Task: estimate the hybrid DFT (HSE06) result for WPdNi₂ in No. 119.
Answer: V/N 12.6 Å3/atom

Task: estimate the r2SCAN with HSE06 band edges result for Fe at an interstitial site (Feᵢ) in diamond (C).
Answer: full width at half maximum of the emission band at 300 K for hole capture at charge -1 0.27 eV

Task: estimate the r2SCAN+rVV10 shifted to the HSE06 gap result for C₁₂H₁₄B₂F₈N₂ in No. 14.
Answer: static refractive index n(0) 1.69, optical dielectric constant 2.84, n at 589 nm 1.74, birefringence in the long-wavelength limit 0.065, birefringence (λ = 589 nm) 0.070 and ν_d 17

Q: What does DFT (r2SCAN) give for L12 PtCu₃ (at 3 GPa)?
A: The lowest Γ-point phonon frequency excluding acoustic modes (imaginary reported as negative) is 142.8 1/cm.

Task: estimate the hybrid DFT (HSE06) result for IrSi in No. 59.
Answer: DOS within ~0.2 eV of E_F 0.297 states/eV per atom and ⟨v_F⟩ 7.407 10⁵ m/s

Q: What does vdW-DF-cx give for Cs₄Ge(P₂Se₆)₂ in No. 29?
A: The V/N is 31.0 Å3/atom.
Measurements on it find a volume of 32.01 Å³/atom (293 K, diffraction).

Task: estimate the DFT (r2SCAN) result for MoCoP in Pnma.
Answer: shortest Co–P distance 2.18 Å and shortest Mo–P distance 2.36 Å

Q: What does r2SCAN+rVV10 give for a-Sn₀.₇₈Zn₀.₂₂O₁.₇₈ (remark: a learned potential made the glass)?
A: The mass per unit volume is 6.399 g/cc, the elastic modulus (E) is 122.482 GPa, the average coordination number of the cations is 5.560, the bond length (mean) is 2.055 Å and the formation energy E_f is -1.714 eV per atom.

Task: estimate the DFT (LDA) result for YPtSn in No. 216.
Answer: V/N 23.0 Å3/atom

Task: estimate the DFT (r2SCAN) result for Rh₂VIn in No. 139.
Answer: heat of formation -0.42 eV per atom

Task: estimate the r2SCAN+D3(BJ) result for N-site Si (SiN) (site 1 of 3) in YSc₃In₂N₆ in No. 5 (1 in 18) (remark: doubtful: it includes the strain energy of another functional's geometry).
Answer: ΔE_sub 6.00 eV

Q: What does r2SCAN+U give for CoNbO₄ in No. 12?
A: The gravimetric heat capacity at constant volume (298 K) is 0.486 J/g·K.

Q: What does DFT (r2SCAN) give for La3AgIn12 in P4/mmm?
A: The V/N is 26.1 Å3/atom.

Task: estimate the PBEsol+D3 result for InGa2P3 in I-4m2 (+2.4% biaxial strain in the (001) plane, other dimensions held).
Answer: ΔE vs. the undeformed cell 13.34 meV atom⁻¹ and average of the two in-plane principal stresses (tension taken as positive) 3.931 GPa

Task: estimate the BEEF-vdW result for In6SbAs5 in Cm.
Answer: DOS within ~0.4 eV of E_F 0.120 states/eV per atom

Task: estimate the hybrid DFT (HSE06) result for F on O's site next to interstitial H in Si2N2O in Cmc21.
Answer: metastable (+2/+1) defect level above the top of the valence band 3.02 eV, metastable (+2/+1) defect level below the bottom of the conduction band 3.59 eV, metastable (-1/-2) defect level above the top of the valence band 4.39 eV and metastable (-1/-2) defect level below the bottom of the conduction band 2.21 eV

Task: estimate the DFT (r2SCAN) result for FeCo5Ga2 in I4/mmm.
Answer: theoretical E_g 0.00 eV

Q: What does r2SCAN+rVV10 give for Ca4Te3 in R-3m?
A: The partial DOS of Ca 3d states at E_F per eV and Ca atom is 0.17, the partial DOS of Te 5s states at E_F per eV and Te atom is 0.001 and the partial DOS of Te 5p states at E_F per eV and Te atom is 0.007.

Task: estimate the hybrid DFT (HSE06) result for the (110) surface plane of Cs₂HgF₆ in No. 225 (9.6 Å film).
Answer: WF 7.85 eV

Q: What does DFT (r2SCAN) give for Sr₃La₄O₉ in No. 9?
A: The bulk modulus B_0 is 99 GPa.

Task: estimate the r2SCAN+rVV10 result for La₄As₂N₂Se in No. 12.
Answer: optical reflectivity R at 450 nm 32 %, optical reflectivity R at 550 nm 31 %, optical reflectivity R at 633 nm 29 % and optical reflectivity R at 650 nm 29 %

Task: estimate the DFT (r2SCAN) result for Sc₃ZrAs₄ in No. 65.
Answer: absorptive part of the interband relative permittivity at 3 eV 12 and absorptive part of the interband relative permittivity at 5 eV 9.9

Q: What does r2SCAN + spin-orbit coupling give for Ba₂Mg₂As₃ in No. 12 (remark: The undoped crystal's own electrons and holes change the coefficient by 10 μV/K or more up to 10¹⁸ per cm³ at 600 K and up to 10¹⁹ at 900 K, and the second set's often at heavier doping and lower temperature too. Those values hang on the gap, and on giving electrons and holes the same relaxation time. r2SCAN usually makes a gap too narrow)?
A: The Seebeck coefficient along the most conductive principal axis at 300 K without doping is -25 uV/K, the Seebeck coefficient along the most conductive principal axis at 600 K without doping is -21 uV/K, the Seebeck coefficient along the most conductive principal axis at 900 K without doping is -12 uV/K, the S (undoped, second-best conducting axis, 300 K) is -354 uV/K and the S (undoped, second-best conducting axis, 600 K) is -152 uV/K.

Q: What does PET-OMat-S (machine-learned potential) give for Sc2InN3 in P-3m1 (+0.5% uniaxial strain along [0001])?
A: The V/N is 12.1 Å3/atom.

Task: estimate the DFT (r2SCAN) result for Fe₅As in No. 65.
Answer: 3d orbital population per Fe atom (occupied states) 6.8, E_F-referenced center of mass of the occupied Fe 3d partial DOS -2.69 eV, 4s orbital population per As atom (occupied states) 1.7, E_F-referenced center of mass of the occupied As 4s partial DOS -12.43 eV, 4p orbital population per As atom (occupied states) 3.9 and E_F-referenced center of mass of the occupied As 4p partial DOS -5.27 eV

Task: estimate the DFT (r2SCAN) result for Rb₂PaWO₆ in No. 225.
Answer: dip position in the reflection spectrum 640 nm and minimum reflectance of the dip 6 %

Task: estimate the r2SCAN+D3(BJ) result for AuPS₂ in No. 6 (+2% biaxial strain in the (100) plane, other dimensions held).
Answer: lowest Γ-point phonon frequency excluding acoustic modes (imaginary reported as negative) 105.0 1/cm

Task: estimate the N12 result for the (010) surface plane of CdHg₂Te₃ in No. 9 (20.7 Å film) (remark: doubtful: it includes the strain energy of another functional's geometry).
Answer: γ_surf 0.13 J/m^2

Task: estimate the DFT (r2SCAN) result for CaAuGaAl in No. 12.
Answer: Ca-site V_zz 2.30 ×10²¹ V/m², Ca quadrupolar asymmetry parameter η_Q 0.66, absolute value of eQV_zz/h at the calcium nucleus 2.27 MHz, highest-frequency Ca NQR line 0.464 MHz, Ga-site V_zz 3.92 ×10²¹ V/m² and Ga quadrupolar asymmetry parameter η_Q 0.52

Task: estimate the DFT (r2SCAN) result for CaSc₂Se₃ in No. 71.
Answer: daylight transmission at 10 nm thickness 86 %, energy width ΔE of the hyperbolic window 0.00 eV and avg. Im ε_inter for λ from 800 to 2500 nm 7.1

Task: estimate the r2SCAN+rVV10 result for Ba3AgUS6 in R-3c.
Answer: maximum phonon frequency 355 1/cm, mean phonon frequency 147 1/cm, Debye temperature from the first moment of the phonon density of states 282 K, largest gap in the phonon spectrum 43 1/cm, ZPE 27.4 meV atom⁻¹ and gravimetric heat capacity at constant volume (298 K) 0.273 J/g·K

Q: What does DFT (r2SCAN) give for BaCaAl₄O₈ in No. 44 (remark: without LO-TO splitting)?
A: The highest optical phonon frequency at Γ is 898 1/cm.